DFT results

Compound, Symmetry, Case, experiment, Theory, Remark, Result
FeRuNi2Au4, "P4mm, No. 99", 2/2 superlattice, -, GGA-PBEsol, -, calculated band gap 0.00 eV
La2Rh3ZnGe4, "P-4m2, No. 115", -, -, r²SCAN, -, unscreened plasma energy of free electrons 3.99 eV; least unscreened plasma energy over polarisations 2.41 eV; lowest plasmon 14.98 eV; plasmonic quality −ε1/ε2 at 633 nm 0.23; sunlight absorbed by an opaque piece 41 %; daylight through a 10 nm film 37 %
Ir2FeGa, P4/mmm, -, -, r²SCAN, -, absorption of a small sphere in water (400 to 700 nm) 9.5 μm²/μm³; absorption of a small sphere in water (700 to 1350 nm) 5.3 μm²/μm³
AgBiZnF6, "P-31c, No. 163", -, -, r²SCAN, has imaginary modes; without LO-TO splitting, highest zone-center phonon 423 cm⁻¹
Pb4SSe2Te, "P2/m, No. 10", -, -, r²SCAN, doubtful, electron effective mass 0.16 electron masses
Al2O3 glass, -, "Re_Al, averaged over sites, E_F = E_VBM, μ_Re from hcp Re and μ_Al from fcc Al", -, r²SCAN, the same calculation in HSE06 failed its lab check; a learned potential made the glass, formation energy (charge +3) 3.80 eV; formation energy (charge +2) 3.90 eV; formation energy (charge +1) 5.05 eV; formation energy (charge 0) 7.79 eV; formation energy (charge -1) 11.32 eV
GaAs/Al0.875Ga0.125As0.9375P0.0625 heterojunction grown on GaAs(001), -, -, -, HSE06 with spin–orbit coupling, -, electron barrier from the first layer into the second 0.132 eV; hole barrier from the first layer into the second 0.546 eV; calculated first layer's gap 1.304 eV; calculated second layer's gap 1.982 eV
K3ScMo3O12, "Pca2_1, No. 29", -, -, r²SCAN, -, electron mass (along c) 4.0 m_e; electron mass (along a) 4.3 m_e; electron mass (along b) 17 m_e
C8H4ClN2OTl, P21/c, -, -, r²SCAN+rVV10, -, volume 12.3 Å³ per atom
RhAgP2O8, "C2/m, No. 12", "+3% (001) biaxial strain, out-of-plane dimension fixed", -, MS-PBEl, -, magnetic moment 0.08 μB per atom
CaZrCu4Al2, "P-6m2, No. 187", -, -, r²SCAN, -, mean interband ε2 from 800 to 2500 nm 25
Ni3Pt, "I4/mmm, No. 139", -, -, r²SCAN, -, rms displacement along one axis at 0 K (Ni) 0.040 Å; rms displacement along one axis at 0 K (Pt) 0.028 Å
SrRuP, "P4/nmm, No. 129", "(100) slab, d_slab = 6.0 Å", -, HSE, -, work function 3.31 eV
Nb14RuPd, Cmmm, -, -, r²SCAN, -, interband ε2 (3 eV) 18; interband ε2 (5 eV) 17
MgSiO3 post-perovskite, Cmcm, -, "MgSiO3 (enstatite, Pbca): thermal conductivity 4.5 W/(m K) (298 K, average of literature measurements, mostly 20-35 C)", r²SCAN, -, mean lattice thermal conductivity at 300 K 16.36 W/(m K); mean lattice thermal conductivity at 300 K with a single isotope of each element 16.64 W/(m K)
CaSn2O4, "Imma, No. 74", -, -, r²SCAN, -, strongest infrared line 360 cm-1; strongest infrared line's intensity 1256 km/mol; total infrared intensity 5568 km/mol; highest polar longitudinal frequency 641 cm-1
tetragonal strontium tungsten oxide, -, -, "formation enthalpy -1639 kJ/mol, or -2.832 eV/atom (298 K, Barin's thermochemical tables)", DFT-LDA, -, formation energy -2.96 eV per atom
Y2Au5Zn5, "Pmmm, No. 47", -, -, r²SCAN, -, nearest neighbours (Zn–Zn) 2.61 Å; nearest neighbours (Au–Zn) 2.68 Å; nearest neighbours (Y–Au) 2.99 Å
TaMnIrAl, F-43m, -0.75% uniaxial strain along [111], -, HSE, -, lowest optical phonon at the zone centre (negative if imaginary) 179.0 cm⁻¹
MgInGaS4, "I-4, No. 82", at 300 kelvin, -, r²SCAN, -, median free path (heat carriers) 93 nm; median speed (heat carriers) 2.3 km/s; median lifetime (heat carriers) 36 ps
iron dioxide, "P4_2/mnm, No. 136", (110) slab, -, r²SCAN, -, surface ionization energy 7.61 eV
Ba2ZnSb2, "Cmc2_1, No. 36", at 300 kelvin, -, r²SCAN+rVV10, -, median speed (heat carriers along the best direction) 1.5 km/s; median lifetime (heat carriers along the best direction) 8.9 ps
TlCu6O8I, "Fm-3m, No. 225", -, -, r²SCAN, -, "electrons per atom (filled shells, Tl 6s) 0.8; band centre from the Fermi level (filled shells, Tl 6s) -6.03 eV; electrons per atom (filled shells, Tl 6p) 0.7; band centre from the Fermi level (filled shells, Tl 6p) -4.44 eV; electrons per atom (filled shells, Cu 3d) 9.2; band centre from the Fermi level (filled shells, Cu 3d) -3.10 eV"
LiCuGa2Se2S2, "C2, No. 5", "biaxial ε_∥ = +2.4%, (010) plane", -, GGA-PBEsol, -, lowest optical phonon at the zone centre (negative if imaginary) 70.42 cm⁻¹